Calculated properties

1. MgNi2Sb (space group Fm-3m), compare: mixture: DFT-LDA DFT-LDA atomic volume 13.67 Å³ per atom, formation energy in the local density approximation -0.273 eV per atom [observed: volume 13.84 Å³/atom (diffraction)]
2. NaPd3H (space group Pm-3m), compare: mixture: DFT-LDA DFT-LDA atomic volume 12.36 Å³ per atom, formation energy in the local density approximation -0.155 eV per atom
3. K1 N2 Na1 O4 (space group C2/m, No. 12), compare: mixture: DFT-LDA DFT-LDA atomic volume 14.31 Å³ per atom, formation energy in the local density approximation -1.172 eV per atom
4. BeMnO2 (space group P-4m2), compare: mixture: DFT-LDA DFT-LDA atomic volume 8.46 Å³ per atom, formation energy in the local density approximation -2.163 eV per atom, highest LDA on-site magnetic moment 3.00 Bohr magnetons